First-principles data

* Li2MnInS4 (No. 10): r2SCAN average Bader volume of Li 3.7 Å³, average Bader volume of Mn 10.4 Å³, average Bader volume of In 14.2 Å³, average Bader volume of S 27.2 Å³
* Ga2SeS2 (No. 109): r2SCAN+rVV10 and r2SCAN Frohlich coupling strength for holes 1.52, binding energy of the hole polaron 53 meV, polaron-renormalized hole effective mass 2.1 m_0, mean polar LO phonon energy 34 meV
* Sc3GaO6 (No. 148), Mg_Ga defect, site 3b at 0 0 0.5: HSE06 (remark: further charges may be stable) charge-state transition level (+/0) referenced to the VBM 0.52 eV, charge-state transition level (+/0) under the CBM 5.74 eV, charge-state transition level (0/-) referenced to the VBM 0.58 eV, charge-state transition level (0/-) under the CBM 5.68 eV
* Ti3Si (No. 86): r2SCAN average vibrational frequency of the titanium atoms 206 1/cm, average vibrational frequency of the silicon atoms 324 1/cm
* Mg2Ga2O5 (No. 160): PBEsol low-frequency dielectric constant 13
* Ti5PbSi2 (No. 140): PBEsol volume per atom 16 Å3/atom
* CoSbS (P213): r2SCAN electric field gradient Vzz at Co -2.17 ×10²¹ V/m², asymmetry parameter η of the Co EFG tensor 0.00, absolute value of the nuclear quadrupole coupling constant of cobalt 22.0 MHz, frequency of the uppermost Co NQR line 4.71 MHz, electric field gradient Vzz at Sb 41.3 ×10²¹ V/m², asymmetry parameter η of the Sb EFG tensor 0.00
* Cu2SiTe4 (No. 111): HSE06 calculated energy gap 0.0 eV
* Sc4PTe2Se (P2/m): r2SCAN ρλ product along the least favorable axis 46.8 ×10⁻¹⁶ Ω m²
* InMo3Se3 (No. 176): HSE06+SOC Seebeck coefficient α at room temperature without doping 9 μV K⁻¹, Seebeck coefficient α at 600 K without doping 2 μV K⁻¹, Seebeck coefficient α at 900 K without doping -1 μV K⁻¹
* ordered Ba0.375Sr0.125Ca0.5 (No. 139): r2SCAN electric field gradient Vzz at Sr -1.56 ×10²¹ V/m², asymmetry parameter η of the Sr EFG tensor 0.00, absolute value of the nuclear quadrupole coupling constant of strontium 11.5 MHz, frequency of the uppermost Sr NQR line 1.92 MHz, asymmetry parameter η of the Ca EFG tensor 0.65
* CsTbZnSe3 (No. 63), V_Cs defect: DD-RSH-CAM (remark: further charges may be stable; 4f levels left out) charge-state transition level (0/-) referenced to the VBM 0.34 eV, charge-state transition level (0/-) under the CBM 3.24 eV
* TiNb2C2 (C2/c), neutral C vacancy, C-rich: r2SCAN energy of formation 2.3 eV
* rock-salt SnTe (Fm-3m): r2SCAN+rVV10 volume per atom 32 Å3/atom [experiment: volume = 31.11 Å³/atom (diffraction)]
* hexagonal PtSn(10-11) on hexagonal BN(0001): r2SCAN+rVV10 (remark: this method failed a lab check: work of separation) interfacial work of separation 0.479 J m⁻²
* Y2Ru3Ga5 (No. 72), Mössbauer signal from 99Ru nuclei: r2SCAN ⟨δ⟩ relative to Ru metal -0.36 mm/s
* Rb2Au2PaTe4 (No. 12): r2SCAN+rVV10 average Bader charge of Rb 0.80 e, average Bader charge of Au -0.50 e, average Bader charge of Pa 1.91 e, average Bader charge of Te -0.63 e
* Au5Al (No. 12): r2SCAN N(EF) 0.27 per eV per atom
* skutterudite EuOs4Sb12: r2SCAN+rVV10 volume per atom 24 Å3/atom
* TiVSnC (P-3m1): r2SCAN imaginary dielectric function ε2 (interband only) at 3 eV 14, imaginary dielectric function ε2 (interband only) at 5 eV 13
* Rh8Al (No. 139): r2SCAN real relative permittivity (n² − k²) at 633 nm -25, optical dielectric constant (imaginary part, 633 nm) 28
* Ag4BrF3 (No. 65): r2SCAN optical absorption per unit volume of a small spherical particle in water between 400 and 700 nm 4.1 μm²/μm³, optical absorption per unit volume of a small spherical particle in water between 700 and 1350 nm 0.27 μm²/μm³
* Li2WOF5 (No. 8): r2SCAN lowest optical phonon frequency at Γ (imaginary shown as negative) 172.1 1/cm
* CuCo5Te8 (No. 216): r2SCAN Cu 3d partial density of states at the Fermi level per eV per Cu atom 0.075, Co 3d partial density of states at the Fermi level per eV per Co atom 0.26, Te 5s partial density of states at the Fermi level per eV per Te atom 0.004, Te 5p partial density of states at the Fermi level per eV per Te atom 0.23
* MgWPt6 (No. 123): r2SCAN largest magnetic moment from the spin density integrated over an atomic sphere 0.10 μB
* Sr3Bi2Te2S4 (No. 166): HSE06 calculated energy gap 1.6 eV
* ordered Mg0.5Zn0.5Se (No. 122), Se_Zn defect: r2SCAN+rVV10 with HSE06 band edges (remark: further charges may be stable) ZPL (h⁺ capture at q = -2) 2.04 eV, Franck-Condon shift dFC for capture of a hole by a center of charge -2 0.51 eV, average phonon energy ⟨ħω⟩ for hole trapping at a defect of charge -2 19 meV, S (Huang–Rhys, lower bound) for h⁺ capture at q = -2 26.6, classical activation energy for non-radiative capture of a hole by the defect with charge -2 1.14 eV, luminescence peak if a centre of charge -2 captures a hole radiatively 1.53 eV
* Zn3SeS2 (No. 9), S_Zn defect, site 4a at 0.02 0.41 0.01, in the growth that favours it most: r2SCAN with HSE06 band edges defect formation energy at the valence band maximum (q = +2) 2.01 eV, defect formation energy at the valence band maximum (q = +1) 2.10 eV, defect formation energy at the valence band maximum (q = 0) 2.78 eV, defect formation energy at the valence band maximum (q = -1) 4.53 eV, defect formation energy at the valence band maximum (q = -2) 6.54 eV
* BaPdP (No. 14): r2SCAN+rVV10 formation energy relative to the convex hull 9 meV per atom, cohesive energy 4.51 eV per atom, calculated density 6.12 g cm⁻³
* ordered Rb0.5Li0.5F(001) (No. 15), outermost layer Rb, subsurface F, from the bulk band edges: HSE06 E_vac − E_VBM 8.0 eV
* C28H34CoN4O12 (No. 2): r2SCAN+rVV10 first-neighbor distance r(H–O) 0.97 Å, first-neighbor distance r(N–H) 1.01 Å, first-neighbor distance r(H–C) 1.08 Å, first-neighbor distance r(C–O) 1.24 Å, first-neighbor distance r(N–C) 1.33 Å, first-neighbor distance r(C–C) 1.38 Å
* Zn2SnSe4 (No. 82): r2SCAN+rVV10 average vibrational frequency of the zinc atoms 144 1/cm, average vibrational frequency of the tin atoms 146 1/cm, average vibrational frequency of the selenium atoms 150 1/cm